Simulation summary

r2SCAN meta-GGA run on Rh4Zn2Ga3 (I4/mmm, #139) finished: formation energy = -0.63 eV/atom
r2SCAN meta-GGA run on FrAcO2 (P63/mmc) finished: formation energy = -2.68 eV/atom
r2SCAN meta-GGA run on ThOs2Ge2 (I4/mmm, #139) finished: formation energy = -0.49 eV/atom
HSE06 hybrid DFT run on Cu4Ti11S24 (R-3, #148) finished: formation energy = -1.25 eV/atom
DFT (PBEsol) run on Ba3BSbO3 (P63/mmc, #194) finished: formation energy = -2.34 eV/atom
DFT-LDA run on CaInI3 (Cmcm, #63) finished: formation energy = -1.51 eV/atom
r2SCAN+rVV10 run on alpha-SeO2 finished: formation energy = -0.75 eV/atom; vs experiment: formation enthalpy -225 kJ/mol (298 K, Kubaschewski thermochemical tables)
r2SCAN meta-GGA run on La2ScNiRh2Sn3 (Amm2, #38) finished: formation energy = -0.79 eV/atom